Calculated properties

Ca2PdGe3 (space group #191) by r2SCAN (remark: metallic, and in good metals electrons carry most of the heat) => electronic part of the thermal conductivity at room temperature derived from the electrical resistivity via the W–F law 24 W/m-K, bulk/shear modulus ratio 1.57, longitudinal sound velocity 4.89 km/s, shear sound velocity 2.87 km/s, vm 3.18 km/s, Debye temperature θD 338 K, minimal lattice thermal conductivity (k_min) 0.76 W/m-K [lab value: Debye temperature = 298 K (calorimetric, specific heat)]
Fe3NiAs4 (space group #6) by r2SCAN => maximum local magnetic moment 2.16 μB, magnetisation μ0M 0.19 T, unsigned degree of spin polarisation at EF 55 %
Ag2SeO4 (silver selenate) (space group #70), gap: HSE06, wavelength: 589, thickness: 500 by r2SCAN with independent particles and HSE06's gap, where absorption reaches 1 per μm (remark: by direct transitions alone, 0.59 eV above the indirect gap) => absorption onset (α = 1 μm⁻¹) 2.78 eV
EuPdP(11-20) slab (space group #194), 8.2 Å film by r2SCAN => magnetization M 2.18 μB per atom
Y4Rh12Si (space group #229) by r2SCAN => shortest Rh–Si bond length 2.30 Å, shortest Rh–Rh bond length 2.73 Å, shortest Y–Rh bond length 2.90 Å
Sb2AsSe2 (space group #12), electron transport by r2SCAN + spin-orbit coupling (remark: The undoped crystal's own electrons and holes change the coefficient by 10 μV/K or more up to 10¹⁸ per cm³ at 300 K, up to 10¹⁹ at 600 K and up to 10²⁰ at 900 K, and the second set's often at heavier doping and lower temperature too. Those values hang on the gap, and on giving electrons and holes the same relaxation time. r2SCAN usually makes a gap too narrow. HSE06 gives these bands a gap of 0.29 eV) => (PF/τ)_max (300 K) 5.4 ×10¹⁰ W/(m K² s), (PF/τ)_max (600 K) 19 ×10¹⁰ W/(m K² s), (PF/τ)_max (900 K) 39 ×10¹⁰ W/(m K² s)
MnPd5Ge (space group #123) by r2SCAN => Vzz at the Mn nucleus -0.40 ×10²¹ V/m², asymmetry parameter η of the Mn EFG tensor 0.00, abs(CQ) for Mn 3.18 MHz, highest ν_NQR(Mn) 0.953 MHz, Vzz at the Ge nucleus -0.46 ×10²¹ V/m², asymmetry parameter η of the Ge EFG tensor 0.00
CaLuZn4 (space group #216) by HSE06 (remark: doubtful: it includes the strain energy of another functional's geometry) => E_f -0.26 eV per atom
Ca3Rh4In4 (space group #217) by r2SCAN => L* 75, CIELAB a* 5, b* value 1, chroma (C*ab) 5
CoCrO4 (cobalt chromate) (space group #63) by r2SCAN+U and HSE06 => frequency of the strongest IR mode 789 cm⁻¹, integrated molar absorption coefficient of the strongest IR band 1586 km/mol, sum of infrared (IR) band intensities 4074 km/mol, wavenumber of the highest-lying longitudinal polar phonon 1017 cm⁻¹
HgAl2Te4 (space group I-4), at 300 K by r2SCAN+rVV10 => lattice thermal conductivity (kL) 1.9 W/m-K, lattice thermal conductivity κl in the absence of isotopic disorder 1.9 W/m-K, κL at 100 nm grain size 1.0 W/m-K, lattice thermal diffusivity αL 1.5 mm²/s, heat capacity at constant volume (Cv) 1.21 MJ/(m³ K), specific-heat-weighted anharmonic phonon linewidth in percent of frequency 1.3
Pt2In2Ga (space group #71) by r2SCAN => shortest Pt–Ga bond length 2.50 Å, shortest Pt–In bond length 2.88 Å
amorphous SiO2-Li2O (molar ratio 80.2:19.8) by r2SCAN+rVV10 (remark: a learned potential made the glass; this method failed its lab check; its conductivities tend to be low) => κAF(600 K) 1.23 W/m-K
C6O3N6(20-21) slab (space group #176) by r2SCAN+rVV10 => E_surf 0.12 J/m²
Mg2RuIrP2 (space group #72) by r2SCAN => atomic volume 15.7 Å³ per atom
Ba5V3O12F (space group P63/m), (10-10) surface, ending in BaO2 over Ba2O, from the bulk band edges by HSE06 => VBM depth below vacuum 6.56 eV
Pd3PtAl3Si (space group #146) by r2SCAN => per-atom electron population of the occupied Pd(4d) states 9.3, band center ε_4d − EF of occupied Pd states -4.52 eV, per-atom electron population of the occupied Pt(5d) states 9.0, band center ε_5d − EF of occupied Pt states -4.79 eV, per-atom electron population of the occupied Al(3p) states 2.2, band center ε_3p − EF of occupied Al states -4.90 eV
MgYSn2 (space group #123) by HSE06 (remark: doubtful: the k-mesh, or the interpolation on it, may be too coarse) => N(E) within ~0.2 eV of EF 0.459 states/eV per atom, avg. Fermi velocity vF 6.907 10⁵ m/s
Y8GeAs4S3 (space group R-3m) by r2SCAN => band center ε_4s − EF of occupied As states -11.19 eV, per-atom electron population of the occupied As(4p) states 4.0, band center ε_4p − EF of occupied As states -3.08 eV, per-atom electron population of the occupied S(3p) states 4.7, band center ε_3p − EF of occupied S states -5.02 eV
TiMnTe4 (space group P-3m1), Sb substituting for Te (next to 3 Ti), 1 in 16 by PET-OMat-S (machine-learned potential) (remark: doubtful: it includes the strain energy of another functional's geometry) => energy of substitution 1.08 eV
V5SiB2 (space group I4/mcm) by r2SCAN => per-atom electron population of the occupied V(3d) states 3.9, band center ε_3d − EF of occupied V states -1.77 eV, per-atom electron population of the occupied Si(3p) states 3.1, band center ε_3p − EF of occupied Si states -3.30 eV, per-atom electron population of the occupied B(2p) states 2.7, band center ε_2p − EF of occupied B states -3.41 eV
BaZrO3 (barium zirconate) (space group #140), (001) surface, outermost layer ZrO2, subsurface BaO, from the bulk band edges by HSE06 => CBM depth below vacuum 1.60 eV
MgHf2Ti2 (space group #65) by r2SCAN => atomic volume 20.1 Å³ per atom
Hf4InN3 (space group P63/mmc), neutral In-on-Hf antisite (6-fold site), 48-atom cell by r2SCAN => average outward displacement of the defect's nearest neighbors 0.017 Å, displacement d_max of the most displaced host atom 0.044 Å